| compound | symmetry | system | theory | remark | result | experimental value |
|---|---|---|---|---|---|---|
| Mg2Au | P6222 | - | r2SCAN, for the best-conducting or the mean polarisation | - | ħω_p of the lowest plasmon (most conductive polarisation or polarisation average) 9.92 eV | - |
| Na2Li3FeO4 | Pnnm, no. 58 | - | r2SCAN+U | - | bulk modulus 75 GPa | - |
| Sc4N3 | R-3m | - | r2SCAN with the coupling to phonons | - | Sommerfeld constant from r2SCAN with any spin-orbit coupling correction included 4.56 mJ/(mol K²) | - |
| film of Co2FeSi(111) on Ni3N(0001) | - | - | r2SCAN+rVV10 | - | work of separation W_sep 4.47 J m-2; shortest interatomic distance across the interface 2.26 Å; Φ(Co2FeSi) − Φ(Ni3N) -0.66 eV | - |
| Tl2AgGeCl5 | Cmc21, no. 36 | - | r2SCAN+rVV10 | - | DOS-weighted average of E − E_VBM over occupied Ge 4s states -5.94 eV; occupation n_4p per Ge atom 1.5; occupation n_3p per Cl atom 5.4; DOS-weighted average of E − E_VBM over occupied Cl 3p states -2.63 eV | - |
| ZrTaC2 | R-3m | - | DFT (r2SCAN) | - | intraband plasma frequency 6.24 eV; root-mean-square Fermi velocity 8.10 ×10⁵ m/s; ρ0λ product 10.6 ×10⁻¹⁶ Ω m²; lowest plasma frequency ωp 6.06 eV; highest plasma frequency ωp in any direction 6.60 eV; figure of merit ρλ along the optimal transport axis 9.57 ×10⁻¹⁶ Ω m² | - |
| V6Mo5Ni | Immm, no. 71 | - | DFT (r2SCAN) | - | intraband plasma frequency 4.22 eV; root-mean-square Fermi velocity 4.21 ×10⁵ m/s; ρ0λ product 12.7 ×10⁻¹⁶ Ω m²; lowest plasma frequency ωp 3.93 eV; highest plasma frequency ωp in any direction 4.68 eV; figure of merit ρλ along the optimal transport axis 11.1 ×10⁻¹⁶ Ω m² | - |
| La2OSe2 | P21/c | (10-2) surface | r2SCAN+rVV10 | - | surface energy σ 0.81 J m-2 | - |
| YSc2Rh4Zn | R-3m, no. 166 | - | DFT (r2SCAN) | - | CIELAB lightness 73; a* coordinate in CIELAB color space 5; CIELAB b* 6; metric chroma C*ab 7 | - |
| BaSiF6 (barium hexafluorosilicate) | R-3m, no. 166 | - | hybrid DFT (HSE06) | - | high-frequency dielectric constant ε∞ 2.12; refractive index 1.46; birefringence magnitude 0.023; below-gap reflectance 0.035; optical polarizability 6.78 Å³ per formula unit | - |
| La4Co3Ga16 | P4/mmm, no. 123 | - | DFT (r2SCAN) | - | mean interband ε″ (800–2500 nm) 39 | - |
| Al3BC3 | P63cm | interstitial B | r2SCAN with HSE06 band edges | further charges may be stable | FWHM at 300 K of the luminescence from hole capture by a centre of charge +1 0.59 eV | - |
| Co2NiPt | P4/mmm | - | DFT (r2SCAN) | - | formation energy -0.10 eV/atom | - |
| NpHIBr | R3m, no. 160 | Mössbauer signal from 237Np nuclei | r2SCAN+rVV10 | - | Np Mössbauer shift δ (w.r.t. NpAl2) 29 mm/s | - |
| CaZnO2 | Cmcm | - | DFT (r2SCAN) | - | formation energy -2.36 eV/atom | - |
| CaC4O4 | I41/amd | +0.8% uniaxial strain along [100] | TM | - | conduction-band effective mass 2.20 m_0 | - |
| Ba3Sc2TeO9 | P63mc, no. 186 | - | DFT (r2SCAN) | signs depend on the cell's orientation | r13^el 0.16 pm/V; r51^el 0.16 pm/V; r33^el 0.09 pm/V | - |
| K2CaNpF8 | I-4m2, no. 119 | - | hybrid DFT (HSE06) | - | theoretical smallest valence-to-conduction band separation at the same k-point 4.16 eV | - |
| Na2InBi5 | I4/mmm, no. 139 | - | r2SCAN+rVV10 | - | net magnetization 0.00 μB per atom | - |
| MnFe2MgN | P4/mmm, no. 123 | - | WC | - | net magnetization 0.78 μB per atom | - |
| TlSiP | R3m, no. 160 | - | DFT (r2SCAN) | - | elastic modulus C44 31.71 GPa; Poisson's ratio (Voigt–Reuss–Hill average) 0.256; polycrystalline longitudinal sound velocity 4.398 km/s; shear sound speed (polycrystalline) 2.519 km/s; θD from the mean sound velocity 286.4 K | - |
| CsSn2MoF8 | P-1, no. 2 | - | r2SCAN+U | - | electron density-of-states effective mass 0.72 m_0; effective conduction band density of states (300 K) 1.5e+19 cm⁻³; energy separation to the next conduction band of the same spin 1.42 eV; separation between the spin-up and spin-down conduction band minima 0.05 eV; effective mass of holes 3.0 m_0; valence-band density-of-states effective mass 2.4 m_0 | - |
| K4Li2TiGe4O13 | P4nc, no. 104 | - | DFT (r2SCAN) | - | electric field gradient Vzz at K 1.49 ×10²¹ V/m²; η of the EFG at K 0.20; magnitude of the K quadrupole coupling constant 2.17 MHz; highest pure quadrupole resonance frequency of potassium 1.09 MHz; electric field gradient Vzz at Li -0.077 ×10²¹ V/m²; η of the EFG at Li 0.94 | - |
| Ti5TaRh4 | P4/mmm, no. 123 | - | DFT (r2SCAN) | - | absorptive part of the interband relative permittivity at 0.5 eV 82; absorptive part of the interband relative permittivity at 0.75 eV 54; absorptive part of the interband relative permittivity at 1 eV 39; absorptive part of the interband relative permittivity at 1.25 eV 31; absorptive part of the interband relative permittivity at 1.5 eV 21; absorptive part of the interband relative permittivity at 2 eV 16 | - |
| BaTm2CoO5 | Pnma, no. 62 | (100) slab, terminated by 2 O over Tm, from the bulk band edges | r2SCAN+U | 4f levels left out | CBM depth below vacuum 1.31 eV | - |
| amorphous Ta25.6Si3.5O70.9 | - | - | r2SCAN+rVV10 | a learned potential made the glass | constant-volume specific heat (harmonic approximation, 100 K) 0.133 J/(g K); constant-volume specific heat (harmonic approximation, 150 K) 0.195 J/(g K); constant-volume specific heat (harmonic approximation, 200 K) 0.242 J/(g K); constant-volume specific heat (harmonic approximation, 250 K) 0.279 J/(g K); constant-volume specific heat (harmonic approximation, 300 K) 0.307 J/(g K); constant-volume specific heat (harmonic approximation, 400 K) 0.345 J/(g K) | - |
| BaAg2Sn2 | I4/mmm, no. 139 | (100) biaxial strain, ε = +1.5% | DFT (PBEsol) | - | V/N 26.5 Å3/atom | unstrained BaAg2Sn2 (I4/mmm): volume 26.26 Å³/atom (diffraction) |
| Bi0.375Y0.625VO4 | I41/amd, no. 141 | random mixed crystal | DFT (r2SCAN) | - | E_mix 3.1 meV atom⁻¹; regular-solution interaction parameter 0.078 eV per shared site; crystallographic density Dx 5.03 g/cm3; unit-cell volume increase over the Vegard value 0.0 % | - |
| perovskite KUO3 | - | - | r2SCAN+U | - | convex hull distance ΔE_hull 0.0 meV atom⁻¹; crystallographic density Dx 6.75 g/cm3 | - |
| LiCrTe2 | P-3m1 | - | DFT (r2SCAN) | - | theoretical energy gap 0.58 eV | - |
| Ga3Al4N3As4 | Imm2 | +2.25% shear strain between [010] and [001] | MACE-MPA-0 (machine-learned potential) | doubtful: it relaxed to a cell whose proportions differ from the given one's by over 8% | E_strain 1.145 meV atom⁻¹; τ 0.947 GPa | - |
| LiMnPaS4 | Imma | - | DFT (r2SCAN) | - | net magnetization 0.00 μB per atom | - |